First-principles data

r2SCAN meta-GGA run on monoclinic CrCu2Te3 [C2/m, monoclinic] finished: cell volume per atom = 23.5 Å3/atom
BEEF-vdW run on Y6Mg23 [Fm-3m] finished: cell volume per atom = 25.0 Å3/atom
r2SCAN meta-GGA run on triclinic Ba2HF10P [P-1, triclinic] finished: cell volume per atom = 14.5 Å3/atom
PET-MAD-S 1.6 (machine-learned potential) run on hexagonal AuKTe [P6_3/mmc, hexagonal] finished: cell volume per atom = 31.3 Å3/atom; vs experimental value: volume = 30.36 Å³/atom (diffraction)
r2SCAN meta-GGA run on Co2Ni6Rh [C2/m] finished: cell volume per atom = 11.0 Å3/atom
r2SCAN+rVV10 run on Sn5AsSe4 [I4/m] finished: cell volume per atom = 26.0 Å3/atom
TM run on tetragonal In3BN2P2 [P-4m2, tetragonal], +0.75% biaxial strain in the (001) plane finished: cell volume per atom = 16.7 Å3/atom
r2SCAN meta-GGA run on hexagonal FeHf3Sc3As2 [P-62m, hexagonal] finished: cell volume per atom = 19.7 Å3/atom